Calculated properties

With r2SCAN+rVV10, we obtain for Cl6 Fr2 Na1 Pu1 (Fm-3m) a formation energy per atom of -2.41 eV/atom.
Calculations on Cu3 Mg2 O6 Sb1 (R-3c) with r2SCAN yield an energy above hull (E_hull) of 0.0 meV/atom, an energy of cohesion of 4.59 eV/atom, a volumetric mass density of 5.34 g/cm³ and a formation enthalpy with spin-orbit coupling of -1.696 eV/atom.
Calculations on C2H12N12O4 (C2/c) (at 2 GPa) with HSE06+D3 yield a cell volume per atom of 8.5 Å^3/atom. When C2H12N12O4 (C2/c) at ambient pressure is measured, the volume is 9.21 Å³/atom (173 K, diffraction).
With r2SCAN, we obtain for F5 Mg4 N1 (C2/m) a C46 of 9.3 GPa.
Calculations on As2 Ba3 P4 Sr3 (P-62m) with r2SCAN+rVV10 shifted to the HSE06 gap yield an ordinary index no at 589 nm (E ⊥ c) of 2.88 and a nc(589 nm) of 4.07.
Calculations on Al1 Cu1 Pt2 (P4/mmm) with r2SCAN yield a plasma frequency ωp of 4.4 eV, a r.m.s. band velocity at the Fermi level of 0.75 ×10⁶ m/s, a D(EF) including both spins of 0.18 per eV per atom, an electron-phonon interaction constant λel-ph of 0.17, a transport electron-phonon coupling constant of 0.20 and an energy below which phonons contribute 50% of the transport coupling constant λtr of 9.8 meV.
Calculations on In1 Ni1 Ru1 Sc1 (F-43m) with r2SCAN yield an average Bader charge of Sc of 1.53 e, an average Bader charge of Ni of -0.61 e, an average Bader charge of Ru of -1.13 e and an average Bader charge of In of 0.21 e.
Calculations on Ag1 Ga1 Ge1 Se4 (I-4) with r2SCAN with spin–orbit coupling yield a conductivity-to-relaxation-time ratio (undoped, a direction, 900 K) of 0.00051 ×10¹⁸ per Ω m s and a ratio of c-axis electrical conductivity to relaxation time at 900 K without doping of 0.00026 ×10¹⁸ per Ω m s.
Calculations on C7H5NdO7S (P-1) with r2SCAN+rVV10 yield a C24 of 2.8 GPa, a C25 of 4.6 GPa, a C26 of 3.9 GPa, a C34 of 13.8 GPa, a C35 of 12.2 GPa and a C36 of 4.4 GPa.
With r2SCAN, we obtain for Sr4Fe3IrO12 (P4/m) a Weiss constant θ of -256 K.
With r2SCAN, we obtain for Nb1 Rh1 Ta4 (Cmmm) a ħω_p,a of 5.5 eV, a Drude plasma frequency along b of 4.0 eV and an ωp (E ∥ c) of 5.3 eV.
With r2SCAN+rVV10 with HSE06 band edges, we obtain for substitutional N on the Te site in Nb2 Si1 Te4 (P2_1/c) (site 4e at 0.38 0.52 0.62) a no. of unpaired e⁻ (charge 0) of 1 and a no. of unpaired e⁻ (charge -1) of 0.00.
With r2SCAN, we obtain for Au1 Li3 (Pm-3m) a calculated E_gap of 0.00 eV.
Calculations on a Mg–Mg defect pair (Mg_Ga–Mg_Ga) in zinc-blende GaAs (F-43m) with HSE06 (remark: shallow levels aren't counted) yield a most favorable charge state for all EF from VBM to CBM of -2 e.
With r2SCAN+rVV10 with HSE06 band edges, we obtain for rhombohedral RbLaS2(10-11) covered by monoclinic MgGeO3(110) a valence band offset Ev(MgGeO3) − Ev(RbLaS2) of -2.04 eV and a conduction band offset Ec(MgGeO3) − Ec(RbLaS2) of -0.88 eV.
With r2SCAN+rVV10 shifted to the HSE06 gap, we obtain for Pd1 Se3 Te1 (P-1) a RI (long-wavelength limit) of 4.14, a high-frequency dielectric constant of 17.1, an optical constant n at 589 nm of 3.93, an optical birefringence (λ → ∞) of 0.809, a birefringence at a wavelength of 589 nm of 1.183 and an absorption threshold for vertical transitions at α = 1 μm⁻¹ of 0.89 eV.
With r2SCAN+rVV10 with HSE06 band edges, we obtain for substitutional O on the Cl site in antifluorite K2PtCl6 (in equilibrium with the phases into which the crystal would decompose) a formation energy with the Fermi level at midgap of 1.73 eV.
Calculations on C7H7N3O (P21/c) with r2SCAN+rVV10 yield an energy above hull (E_hull) of 264 meV/atom, an energy of cohesion of 4.94 eV/atom and a volumetric mass density of 1.54 g/cm³.
With r2SCAN, we obtain for Al1 Ga4 In1 (C2/m) a formation energy per atom of 0.11 eV/atom.
Calculations on SrH2SeS (P3m1) with rev-vdW-DF2 yield a cell volume per atom of 23.2 Å^3/atom.
With r2SCAN, we obtain for BiTaO4 (I41/a) a high-frequency dielectric constant of 5.46, an ionic dielectric constant ε_ion of 32.5, an optical index n of 2.34, a birefringence of 0.095, a reflectance R (hν < Eg) of 0.160 and an electronic contribution to the polarizability of 11.4 Å³ per formula unit.
Calculations on Mg2NH (I41/amd) with r2SCAN yield a nearest-neighbour Mg–H distance of 2.11 angstrom and a nearest-neighbour Mg–N distance of 2.11 angstrom.
Calculations on Ca3 N8 W1 Zr3 (R-3m) with r2SCAN yield a C11 of 385 GPa, a C12 of 91.6 GPa, a C13 of 66.2 GPa, a C33 of 302 GPa, a C44 of 96.6 GPa and a C14 of -5.2 GPa.
With r2SCAN, we obtain for Sc3P (Pnma) an average phonon frequency of the Sc atoms of 188 cm⁻¹ and an average phonon frequency of the P atoms of 251 cm⁻¹.
Calculations on substitutional Sc on the Hf site in monoclinic HfO2 with HSE06 (remark: shallow levels aren't counted) yield a minimum stable charge of -1 e.
Calculations on Ru on W's site in 2H-WSe2 (P63/mmc) with r2SCAN+rVV10 with HSE06 band edges yield a no. of unpaired e⁻ (charge +2) of 0.00, a no. of unpaired e⁻ (charge +1) of 1, a no. of unpaired e⁻ (charge 0) of 0.00 and a no. of unpaired e⁻ (charge -1) of 1.
With r2SCAN, we obtain for Al3 Cu1 Sc2 (Cm) a DOS within ~0.2 eV of EF of 0.622 states/eV per atom, a ħω_p (directional average) of 4.010 eV and a (ρλ)_avg over directions of 13.16 10⁻¹⁶ Ω m².
Calculations on a Si antisite on the Se site in Se3 Si1 Sn1 (P2_1/c) (site 4e at 0.51 0.72 0.81, in the growth that favours it most) with r2SCAN+rVV10 with HSE06 band edges (remark: further charges may be stable) yield a formation energy (charge +1, Fermi level at VBM) of 1.77 eV, a formation energy (charge 0, Fermi level at VBM) of 2.04 eV, a formation energy (charge -1, Fermi level at VBM) of 2.92 eV and a formation energy (charge -2, Fermi level at VBM) of 3.93 eV.
Calculations on Cu1 Gd2 Rb1 Se4 (Cmcm) with r2SCAN+rVV10 yield a splitting between the top valence band and the next same-spin band of 0.07 eV.
With r2SCAN, we obtain for Au4 Ba2 Ca1 Ge3 (P-4m2) a mean imaginary part of the interband dielectric function from 800 to 2500 nm of 28.
With r2SCAN, we obtain for Fe2 Pt8 Ta1 (C2/m) a Ta-5d N(EF) per eV per Ta atom of 0.68, a Fe-3d N(EF) per eV per Fe atom of 0.59 and a Pt-5d N(EF) per eV per Pt atom of 0.50.
With r2SCAN+rVV10, we obtain for C10H10Cl10Cu3N2 (P-1) an average Bader charge of N of -1.37 e, an average Bader charge of H of 0.23 e, an average Bader charge of Cu of 1.01 e, an average Bader charge of C of 0.24 e and an average Bader charge of Cl of -0.50 e.